HISS gives tetragonal intermetallic TaRu3In2 (#123) a lowest Γ-point phonon frequency excluding acoustic modes (imaginary reported as negative) of 89.84 cm-1.
r2SCAN gives orthorhombic molybdenum phosphide (#62) a Mo-4d N(EF) per eV per Mo atom of 0.78 and a P-3p N(EF) per eV per P atom of 0.086.
r2SCAN gives orthorhombic intermetallic NbVPd4 (#47) a 4d-projected electron count per Nb site in the occupied bands of 4.1, a niobium 4d band centre (filled states only, Fermi level at zero) of -2.63 eV, a 3d-projected electron count per V site in the occupied bands of 3.7, a vanadium 3d band centre (filled states only, Fermi level at zero) of -1.65 eV, a 4d-projected electron count per Pd site in the occupied bands of 9.2 and a palladium 4d band centre (filled states only, Fermi level at zero) of -3.37 eV.
r2SCAN with HSE06 band edges gives the hydrogen interstitial in monoclinic barium bismuth oxide (Ba2Bi2O5) (#14) an unpaired electron count at charge +1 of 0.00, an unpaired electron count at charge 0 of 1 and an unpaired electron count at charge -1 of 0.00.
Measurements on Cu3As (P-3c1) find a volume of 13.48 Å³/atom (diffraction). r2SCAN predicts that Cu3As (Pm-3m) has a V/N of 23 Å³ per atom.
r2SCAN predicts that tetragonal zinc chromium iridium oxide (ZnCrIrO6) (#102) has a 2p-projected electron count per O site in the occupied bands of 4.9 and an oxygen 2p band centre (filled states only, Fermi level at zero) of -3.97 eV.
r2SCAN+U+rVV10 gives rhombohedral nickel ruthenium chloride (NiRuCl6) (#146) a mass density of 3.47 g/cc and an energy relative to the most stable decomposition products of 2 meV per atom.
r2SCAN gives a dilute Ta solute in B2 NiAl (Pm-3m) (remark: it replaces Al) a solution energy E_sol at solute saturation of 0.52 eV and a relaxation volume ΔV_rel of 7.1 Å³ per solute atom.
PBEsol gives a neutral lanthanum-on-rhodium antisite defect in hexagonal intermetallic LaRh2Zn3 (#191) (36-site supercell) a density of states within about 0.4 eV of the Fermi energy of 0.551 states/eV per atom.
rev-vdW-DF2 gives trigonal tin indium telluride (Sn2In2Te5) (#156) (ordered P3m1 structure with 36% unlike-atom pairs) a density of states within about 0.4 eV of the Fermi energy of 0.372 states/eV per atom and a total energy with respect to the P-3m1 configuration with 29% unlike-atom pairs of -2.839 meV per atom.
r2SCAN+rVV10 with HSE06 band edges predicts that the Cs2PbCl6 (100) (Fm-3m)/Cs2SnCl6 (100) (Fm-3m) heterojunction, coincidence cell 3 has an Ev(film) - Ev(substrate) of -0.0972 eV and an Ec(film) - Ec(substrate) of -1.59 eV.
HSE06 gives cubic Nb4Mn4Ni4GaSi3 (#215) (remark: doubtful) a V/N of 14 Å³ per atom.
HSE06+BSE gives HfZrO4 (Pc) an exciton binding energy (lowest direct state) of 0.587 eV, an excitation energy of the lowest-lying bright excitonic state of 5.278 eV and a refractive index at 589 nm including excitonic effects of 2.300.
r2SCAN gives tetragonal niobium zinc silicide (Nb4ZnSi) (#124) (remark: metallic, and in good metals electrons carry most of the heat) a Pugh ratio (K/G) of 1.73, a speed of longitudinal sound waves of 6.48 km s⁻¹, a transverse speed of sound of 3.70 km s⁻¹, an average acoustic velocity of 4.11 km s⁻¹, a Debye temperature (ΘD) of 481 K and a glass limit of κ_lat of 1.2 W/(m·K).
r2SCAN predicts that tetragonal intermetallic ZrNb3Fe8 (#115) has a total magnetic moment per atom of 1.4 μB per atom.
GW (G₀W₀@r2SCAN) gives monoclinic zirconium molybdenum oxide (ZrMoO5) (#15) a computed bandgap energy of 4.5 eV.